Simulation summary

At the r²SCAN+U level, LiIrF4 (space group P2_12_12) shows a density of 6.84 g cm⁻³ and an energy above the convex hull of competing phases of 41 meV per atom.
At the HSE06 level, 3R-copper indium oxide shows a total (electronic + ionic) dielectric constant of 7.7.
According to LDA, a nanosheet of lead monoxide (space group Pmn2_1) (2 layers) (remark: doubtful) has a cleavage energy of 0.33 J m-2.
According to r2SCAN, Sc5Ni4Cd (space group P4/mmm) has a density of 5.65 g cm⁻³, an energy above the convex hull of competing phases of 3 meV per atom, a cohesive energy of the solid of 4.42 eV per atom and a density of states at the Fermi energy of 0.68 per eV per atom.
At the r2SCAN level, Sc4CS2 (space group Cmmm) shows an enthalpy of formation of -1.48 eV per atom.
At the PBEsol level, NaTaN2 (space group R-3m) (-0.8% biaxial strain in the (11-20) plane) (remark: doubtful) shows a me* of 0.59 m_0.
According to r2SCAN, Na3BaCaN (space group P3m1) has an enthalpy of formation of -0.34 eV per atom.
At the PBEsol level, AlBP2 (space group P-4m2) shows a compression modulus of 116 GPa.
At the r2SCAN level, La3PbH (space group Pm-3m) shows a volume of 26.9 Å³/atom.
According to RPBE, rhombohedral potassium niobium oxide (space group R3m) (-2.25% biaxial strain in the (0001) plane) has a direction-averaged in-plane stress σip (positive for tension) of -5.274 GPa.
At the r2SCAN level, YMgOs4B4 (space group F222) (no spin) shows a density of 10.76 g cm⁻³, a cohesive energy of the solid of 6.61 eV per atom and a density of states at the Fermi energy of 0.601 per eV per atom.
At the r2SCAN level, HfMoN2 (space group P-6m2) (on the lattice of HfNbN2) shows a frequency of the lowest Γ-point optical mode (negative values denote imaginary frequencies) of 78.99 cm⁻¹.
According to r²SCAN+rVV10, yttrium dioxymonocyanamide (space group P-3m1) has an enthalpy of formation of -2.44 eV per atom.
At the r2SCAN level, TaPdAu (space group Ama2) shows a density of 16.44 g cm⁻³, an energy above the convex hull of competing phases of 20 meV per atom, a cohesive energy of the solid of 5.46 eV per atom and a density of states at the Fermi energy of 0.31 per eV per atom.
According to r2SCAN, β-rubidium silanide has a density of 2.11 g cm⁻³, an energy above the convex hull of competing phases of 42 meV per atom and a cohesive energy of the solid of 2.67 eV per atom.
According to GW (G0W0 from PBE), antifluorite disodium oxide has a theoretical direct band gap of 3.667 eV.
At the PBE level, iridium dioxide (space group P4_2/mnm) shows a volume of 10.8 Å³/atom. Measurements on it find a volume of 10.68 Å³/atom (diffraction).
At the PBE level, Fe Σ5(310) with B and Mo shows an average segregation energy of -1.45 eV per solute, a grain boundary embrittling potency of -0.819 eV per solute and a GB expansion of 0.948 Å.
At the r²SCAN+U level, LaBeFeO4 (space group P6_3) shows a largest site-resolved magnetic moment of 3.65 Bohr magnetons, a magnetization of 0.00 T and an energetic preference for ferromagnetism over the lowest-lying alternative ordering of -7 meV per magnetic atom.
According to r²SCAN+rVV10, AcTeI (space group P4/nmm) has a magnetic moment of 0.00 μB per atom.
According to PBEsol, ZrTiN2 (space group R3m) has a volume of 13.3 Å³/atom.
According to PBEsol, GaAlN2 (space group P4/mmm) (+1.5% uniaxial strain along [110]) has a lattice constant a of 2.944 Å, a c of 4.128 Å, a density of 5.788 g cm⁻³, an average nearest-neighbor distance of 2.062 Å, a shortest bond length from Ga to its first coordination sphere of 2.062 Å and a first-shell Ga bond distance (max.) of 2.102 Å.
According to r2SCAN, VRuOs (space group Ama2) has a density of 13.85 g cm⁻³, a cohesive energy of the solid of 6.44 eV per atom and a density of states at the Fermi energy of 1.047 per eV per atom.
At the SevenNet-0 (machine-learned potential) level, TiNi2Al (space group Fm-3m) shows a volume of 12.8 Å³/atom.